Simulation summary

With r2SCAN+DMFT at 600 K with a fixed double counting, paramagnetic, we obtain for Ir₅Mn (C2/m) (double counting: fixed, bands: r2scan, kelvin: 600) a gap in the paramagnetic DMFT spectral function of 0.0 eV, a largest persistent on-site moment along one axis in the paramagnetic DMFT solution of 1.73 μ_B and a maximum instantaneous local moment along a single axis (DMFT) of 2.61 μ_B.
Calculations on Rh2FeGa (Fm-3m) (double counting: fixed, bands: r2scan, kelvin: 600) with r2SCAN+DMFT at 600 K with a fixed double counting, paramagnetic yield a gap in the paramagnetic DMFT spectral function of 0.0 eV, a largest persistent on-site moment along one axis in the paramagnetic DMFT solution of 2.98 μ_B and a maximum instantaneous local moment along a single axis (DMFT) of 3.12 μ_B.
Calculations on VCrCo2Si2 (Pmc21) with r2SCAN+DMFT at 600 K with a fixed double counting, paramagnetic yield a gap in the paramagnetic DMFT spectral function of 0.0 eV and a local magnetic moment at long times in dynamical mean-field theory of 1.34 μ_B.
Calculations on MnSiZr (Pnma) (double counting: fixed, kelvin: 600) with r2SCAN+DMFT at 600 K with a fixed double counting, paramagnetic yield a gap in the paramagnetic DMFT spectral function of 0.0 eV and a maximum instantaneous local moment along a single axis (DMFT) of 2.59 μ_B.
Calculations on ScCoPd2 (P4/mmm) (double counting: fixed, bands: pbesol, kelvin: 600) with PBEsol+DMFT at 600 K with a fixed double counting, paramagnetic yield a gap in the paramagnetic DMFT spectral function of 0.0 eV, a largest persistent on-site moment along one axis in the paramagnetic DMFT solution of 1.45 μ_B and a maximum instantaneous local moment along a single axis (DMFT) of 1.75 μ_B.
Experimentally, PdSi (Pnma) has a band gap of 0 eV (B31, a metal, no gap). Calculations on orthorhombic PdSi with PBEsol+DMFT at 600 K with a fixed double counting, paramagnetic yield a gap in the paramagnetic DMFT spectral function of 0.0 eV, a DMFT mass enhancement of 1.02, a DMFT-calculated electronic heat capacity coefficient per f.u. of 1.1 mJ/(mol K²), a maximum instantaneous local moment along a single axis (DMFT) of 0.77 μ_B and a largest persistent on-site moment along one axis in the paramagnetic DMFT solution of 0.02 μ_B.
With PBEsol+DMFT at 600 K, paramagnetic, we obtain for cubic O₃SrTc (double counting: following, bands: pbesol, kelvin: 600) a gap in the paramagnetic DMFT spectral function of 0.8 eV, a local magnetic moment at long times in dynamical mean-field theory of 2.46 μ_B and an instantaneous on-site magnetic moment m_inst (DMFT) of 2.73 μ_B.
Calculations on Fe₃Ge₄La₂Rh (P4̄m2) (double counting: fixed, bands: r2scan, kelvin: 600) with r2SCAN+DMFT at 600 K with a fixed double counting, paramagnetic yield a gap in the paramagnetic DMFT spectral function of 0.0 eV, a largest persistent on-site moment along one axis in the paramagnetic DMFT solution of 1.13 μ_B and a maximum instantaneous local moment along a single axis (DMFT) of 2.09 μ_B.
Calculations on Co₂InTi (Fm3̄m) (double counting: fixed, bands: r2scan, kelvin: 600) with r2SCAN+DMFT at 600 K with a fixed double counting, paramagnetic yield a gap in the paramagnetic DMFT spectral function of 0.0 eV and a largest persistent on-site moment along one axis in the paramagnetic DMFT solution of 0.50 μ_B.
With PBEsol+DMFT at 600 K with a fixed double counting, paramagnetic, we obtain for Fe₉Si (P4/mmm) (double counting: fixed, bands: pbesol, kelvin: 600) a gap in the paramagnetic DMFT spectral function of 0.0 eV, a largest persistent on-site moment along one axis in the paramagnetic DMFT solution of 2.17 μ_B and a maximum instantaneous local moment along a single axis (DMFT) of 2.53 μ_B.
With r2SCAN+DMFT at 600 K with a fixed double counting, paramagnetic, we obtain for MnNTi (P4/mmm) (double counting: fixed, bands: r2scan, kelvin: 600) a gap in the paramagnetic DMFT spectral function of 0.0 eV, a largest persistent on-site moment along one axis in the paramagnetic DMFT solution of 0.88 μ_B and a maximum instantaneous local moment along a single axis (DMFT) of 2.10 μ_B.
With r2SCAN+DMFT at 600 K, paramagnetic, we obtain for N₅Ti₂V₃ (C2/m) (double counting: following, bands: r2scan, kelvin: 600) a gap in the paramagnetic DMFT spectral function of 0.0 eV.
In experiments on Nb5Ge3 (I4/mcm), the band gap is 0 eV (a metal, no gap). Calculations on Nb5Ge3 (I4/mcm) with r2SCAN+DMFT at 600 K with a fixed double counting, paramagnetic yield a gap in the paramagnetic DMFT spectral function of 0.0 eV, a DMFT mass enhancement of 1.09, a DMFT-calculated electronic heat capacity coefficient per f.u. of 9.0 mJ/(mol K²), a maximum instantaneous local moment along a single axis (DMFT) of 1.71 μ_B and a largest persistent on-site moment along one axis in the paramagnetic DMFT solution of 0.09 μ_B.
With r2SCAN+DMFT at 600 K with a fixed double counting, paramagnetic, we obtain for K₄MgS₈Ti₃ (R3̄m) (double counting: fixed, bands: r2scan, kelvin: 600) a gap in the paramagnetic DMFT spectral function of 0.0 eV, a largest persistent on-site moment along one axis in the paramagnetic DMFT solution of 0.39 μ_B and a maximum instantaneous local moment along a single axis (DMFT) of 1.45 μ_B.
With PBEsol+DMFT at 600 K with a fixed double counting, paramagnetic, we obtain for DyNiZn (Pnma) (double counting: fixed, bands: pbesol, kelvin: 600) (remark: 4f levels left out; 4f moments left out) a gap in the paramagnetic DMFT spectral function of 0.0 eV, a DMFT mass enhancement of 1.08, a DMFT-calculated electronic heat capacity coefficient per f.u. of 4.5 mJ/(mol K²), a largest persistent on-site moment along one axis in the paramagnetic DMFT solution of 0.03 μ_B and a maximum instantaneous local moment along a single axis (DMFT) of 0.96 μ_B.
With r2SCAN+DMFT at 600 K with a fixed double counting, paramagnetic, we obtain for CoPdSb₂ (P3̄m1) (double counting: fixed, bands: r2scan, kelvin: 600) a gap in the paramagnetic DMFT spectral function of 0.0 eV, a DMFT mass enhancement of 1.25, a DMFT-calculated electronic heat capacity coefficient per f.u. of 7.4 mJ/(mol K²), a largest persistent on-site moment along one axis in the paramagnetic DMFT solution of 0.20 μ_B and a maximum instantaneous local moment along a single axis (DMFT) of 1.34 μ_B.
With PBEsol+DMFT at 600 K with a fixed double counting, paramagnetic, we obtain for Co₈MgRu₃ (P3̄m1) (double counting: fixed, bands: pbesol, kelvin: 600) a gap in the paramagnetic DMFT spectral function of 0.0 eV, a DMFT mass enhancement of 1.90, a DMFT-calculated electronic heat capacity coefficient per f.u. of 95.4 mJ/(mol K²), a largest persistent on-site moment along one axis in the paramagnetic DMFT solution of 0.70 μ_B and a maximum instantaneous local moment along a single axis (DMFT) of 1.60 μ_B.
Calculations on As₁₂Ba₃Co₄Fe₈K₃ (Cmmm) (double counting: fixed, bands: r2scan, kelvin: 600) with r2SCAN+DMFT at 600 K with a fixed double counting, paramagnetic yield a gap in the paramagnetic DMFT spectral function of 0.0 eV, a largest persistent on-site moment along one axis in the paramagnetic DMFT solution of 0.91 μ_B and a maximum instantaneous local moment along a single axis (DMFT) of 2.07 μ_B.
With PBEsol+DMFT at 600 K with a fixed double counting, paramagnetic, we obtain for Al₃Pd₂Ti (P4/mmm) a gap in the paramagnetic DMFT spectral function of 0.0 eV, a DMFT mass enhancement of 1.14, a DMFT-calculated electronic heat capacity coefficient per f.u. of 7.5 mJ/(mol K²), an instantaneous on-site magnetic moment m_inst (DMFT) of 1.643 μ_B and a local magnetic moment at long times in dynamical mean-field theory of 0.24 μ_B.
With PBEsol+DMFT at 600 K with a fixed double counting, paramagnetic, we obtain for Ni2Pd9CdTe2 (P4/mmm) (double counting: fixed, bands: pbesol, kelvin: 600) a gap in the paramagnetic DMFT spectral function of 0.0 eV, a largest persistent on-site moment along one axis in the paramagnetic DMFT solution of 0.78 μ_B and a maximum instantaneous local moment along a single axis (DMFT) of 1.05 μ_B.
With r2SCAN+DMFT at 600 K with a fixed double counting, paramagnetic, we obtain for OTi₄Zn₂ (Fd3̄m) a gap in the paramagnetic DMFT spectral function of 0.0 eV, a DMFT mass enhancement of 1.21, an instantaneous on-site magnetic moment m_inst (DMFT) of 1.692 μ_B and a local magnetic moment at long times in dynamical mean-field theory of 0.17 μ_B.
With r2SCAN+DMFT at 600 K with a fixed double counting, paramagnetic, we obtain for Co₃Ti (I4/mmm) (double counting: fixed, bands: r2scan, kelvin: 600) a gap in the paramagnetic DMFT spectral function of 0.0 eV and a largest persistent on-site moment along one axis in the paramagnetic DMFT solution of 0.40 μ_B.
Calculations on CoPdV (I4mm) with PBEsol+DMFT at 600 K with a fixed double counting, paramagnetic yield a gap in the paramagnetic DMFT spectral function of 0.0 eV, a DMFT mass enhancement of 1.58, a DMFT-calculated electronic heat capacity coefficient per f.u. of 10.8 mJ/(mol K²), a maximum instantaneous local moment along a single axis (DMFT) of 1.91 μ_B and a largest persistent on-site moment along one axis in the paramagnetic DMFT solution of 0.51 μ_B.
Calculations on TiPtSi (Pnma) with r2SCAN+DMFT at 600 K with a fixed double counting, paramagnetic yield a gap in the paramagnetic DMFT spectral function of 0.0 eV, a DMFT mass enhancement of 1.15, a DMFT-calculated electronic heat capacity coefficient per f.u. of 1.1 mJ/(mol K²), a maximum instantaneous local moment along a single axis (DMFT) of 1.61 μ_B and a largest persistent on-site moment along one axis in the paramagnetic DMFT solution of 0.09 μ_B.
Calculations on TiCo7 (Fm-3m) (j: 0.1, double counting: fixed, bands: pbesol, kelvin: 600) with PBEsol+DMFT at 600 K with J = 0.1 eV and a fixed double counting, paramagnetic yield a gap in the paramagnetic DMFT spectral function of 0.0 eV, a DMFT mass enhancement of 1.50, a DMFT-calculated electronic heat capacity coefficient per f.u. of 46.7 mJ/(mol K²), a largest persistent on-site moment along one axis in the paramagnetic DMFT solution of 0.20 μ_B and a maximum instantaneous local moment along a single axis (DMFT) of 1.51 μ_B.
When Mn5SiB2 (I4/mcm) is measured, the band gap is 0 eV (metallic, no gap). Calculations on Mn5SiB2 (I4/mcm) (u: 6.7, double counting: fixed, bands: r2scan, kelvin: 600) with r2SCAN+DMFT at 600 K with U = 6.7 eV and a fixed double counting, paramagnetic yield a gap in the paramagnetic DMFT spectral function of 0.0 eV, a largest persistent on-site moment along one axis in the paramagnetic DMFT solution of 1.32 μ_B and a maximum instantaneous local moment along a single axis (DMFT) of 2.26 μ_B.
With r2SCAN+DMFT at 600 K with a fixed double counting, paramagnetic, we obtain for Ge₂Mn₂NbTi (P6̄2m) (double counting: fixed, bands: r2scan, kelvin: 600) a gap in the paramagnetic DMFT spectral function of 0.0 eV, a largest persistent on-site moment along one axis in the paramagnetic DMFT solution of 1.29 μ_B and a maximum instantaneous local moment along a single axis (DMFT) of 2.37 μ_B.
With r2SCAN+DMFT at 600 K with a fixed double counting, paramagnetic, we obtain for Fe₃GaGe₂ (P6/mmm) a gap in the paramagnetic DMFT spectral function of 0.0 eV, an instantaneous on-site magnetic moment m_inst (DMFT) of 2.029 μ_B and a local magnetic moment at long times in dynamical mean-field theory of 1.22 μ_B.